DFT results

With BLYP, we obtain for BaSn2S5 (space group Pccn, no. 56) a length of lattice vector a of 6.884 angstrom, a length of lattice vector b of 11.088 angstrom and a lattice parameter c of 12.180 angstrom. When it is measured, a = 6.674, b = 10.607, c = 11.394 Å (293 K, diffraction, on the paper's own axes).
With r2SCAN+rVV10, we obtain for La2CoGaSb (space group P4/mmm) a reflectivity at 450 nm of 46 %, a reflectivity at 550 nm of 49 %, a reflectivity at 633 nm of 50 % and a reflectivity at 650 nm of 50 %.
With r2SCAN+rVV10, we obtain for TlIn5S6 (space group P21/m, no. 11) an energy above the convex hull of 0.0 meV atom⁻¹, a cohesion energy of 3.55 eV/atom, a density ρ of 5.36 g/cm^3 and a ΔEf with SOC of -0.695 eV/atom.
Calculations on AgBSe2 (space group I-42d, no. 122) with r²SCAN yield a magnetic moment of 0.00 μ_B/atom.
Calculations on skutterudite ThOs4As12 with HSE06 + SOC yield an intrinsic Seebeck coefficient at 600 K of 250 μV K⁻¹ and an intrinsic Seebeck coefficient at 900 K of 197 μV K⁻¹.
With r²SCAN, we obtain for La3RhPt (space group P21/m, no. 11) a DOS(EF) of 0.76 per eV per atom.
With r2SCAN+rVV10 with HSE06 band edges, we obtain for Bi2TeS2 (space group R3m, no. 160) a p-type doping limit above the VBM of 0.24 eV and an EC − EF at the n-type dopability limit of -0.11 eV.
With r²SCAN, we obtain for Sc2MnZnC (space group P4/mmm, no. 123) a bulk modulus K of 106 GPa.
Calculations on Ca2AgSi (space group R3m, no. 160) with r2SCAN+rVV10 yield a single-crystal elastic constant C11 of 84.5 GPa, a single-crystal elastic constant C12 of 20.9 GPa, a single-crystal elastic constant C13 of 15.3 GPa, a single-crystal elastic constant C33 of 30.0 GPa, a single-crystal elastic constant C44 of 8.7 GPa and a single-crystal elastic constant C14 of 2.3 GPa.
Calculations on mobile electrons in rock-salt PrN with r2SCAN + SOC (remark: The undoped crystal's own electrons and holes change the coefficient by 10 μV/K or more up to 10¹⁹ per cm³ at 300 K, up to 10¹⁹ at 600 K and up to 10²⁰ at 900 K, and the second set's often at heavier doping and lower temperature too. Those values hang on the gap, and on giving electrons and holes the same relaxation time. r2SCAN usually makes a gap too narrow. In the DFT code and without spin-orbit coupling, HSE06 gives these bands a gap of 0.54 eV) yield a Seebeck coefficient S at T = 900 K and doping concentration 1e+18 cm⁻³ of -27 μV K⁻¹, a Seebeck coefficient S at T = 900 K and doping concentration 1e+19 cm⁻³ of -40 μV K⁻¹ and a Seebeck coefficient S at T = 900 K and doping concentration 1e+20 cm⁻³ of -105 μV K⁻¹.
Calculations on Mg2Rh (space group P-62m) with r²SCAN yield a hyperbolic spectral bandwidth Δ(ħω) of 0.00 eV and an average interband dielectric loss factor ε″ over the 800–2500 nm band of 22.
With r2SCAN+rVV10, without spin-orbit coupling, over all directions, we obtain for Ga2GeTe (space group Pmc21, no. 26) a conduction-band effective mass of 0.27 m0.
Calculations on RbLuCoO3 (space group Cmcm) with r2SCAN+U yield a Co–O nearest-neighbor distance of 1.92 angstrom, a Lu–O nearest-neighbor distance of 2.25 angstrom and a Rb–O nearest-neighbor distance of 2.98 angstrom.
Calculations on Pb5Bi4 (space group C2/m, no. 12) with r2SCAN+rVV10 yield a rigidity modulus of 10 GPa and an E-modulus of 27 GPa.
With r2SCAN+rVV10, we obtain for La2Pd2Bi (space group P4/mbm, no. 127) a reflectivity at 450 nm of 47 %, a reflectivity at 550 nm of 45 %, a reflectivity at 633 nm of 49 % and a reflectivity at 650 nm of 49 %.
Calculations on Cs3Ta2AsS11 (space group P21/c, no. 14) with r2SCAN+rVV10 shifted to the HSE06 gap yield a n (E ∥ b, λ = 589 nm) of 2.34, a refractive index at 589 nm at 21° to the c axis of 2.41 and a refractive index n at 48° from [100] (λ = 589 nm) of 2.63.
With r²SCAN, we obtain for Ba2Au4ZnGe3 (space group P-4m2) a worst-axis ρ0λ of 30.2 ×10⁻¹⁶ Ω m².
Calculations on a neutral Al interstitial in CdAl4P4Se (space group R3m) (40-atom cell, from the pure elements) with SOGGA yield a formation energy of 2.84 eV.
With HSE, we obtain for Nb at the Y position in a-O60Y40 (avg. over sites) (remark: this method failed its lab check; a learned potential made the glass) an effective correlation energy U for charge state +1 of 0.69 eV and an effective correlation energy U for charge state 0 of 0.20 eV.
Calculations on RbBaNbSe4 (space group P21/m, no. 11) with HSE yield a computed smallest valence-to-conduction band separation at the same k-point of 2.57 eV and a computed band-gap energy (incl. SOC) of 2.50 eV.
Calculations on CsTl3In2Cl6 (space group C2/m, no. 12) with r2SCAN+rVV10 yield an electron mass 6° off the c-axis of 0.37 m0, an electron mass in a direction 6° away from the perpendicular to the b–c plane of 0.64 m0 and an electron effective mass along the b axis of 0.75 m0.
Calculations on HfZr3Sb2P2 (space group P3m1) (-0.5% biaxial strain in the (10-10) plane) with HSE yield an electronic density of states near the Fermi level (within about 0.2 eV) of 0.187 states/eV per atom, a strain-induced change in total energy of 0.693 meV atom⁻¹ and a mean biaxial stress (tension positive) of -1.096 GPa.
With r2SCAN shifted to the HSE06 gap, we obtain for K3ScNb2O8 (space group P-3m1, no. 164) an energy at which direct absorption first reaches 1 per micrometre of 5.70 eV, a computed absorption onset relative to the band gap of 0.12 eV, an energy at which direct absorption first reaches 10 per micrometre of 6.12 eV, an absorption coefficient at 589 nm from direct transitions of 0.00 per μm and a maximum theoretical PV efficiency for a 0.5-micrometer-thick absorber (direct absorption only) of 0.0 %.
With r2SCAN+rVV10 with HSE06 band edges, we obtain for the Te self-interstitial in Bi6TeO12 (space group R-3, no. 148) (in the growth limit that most favours this defect) (remark: further charges may be stable) a midgap formation energy of 4.29 eV.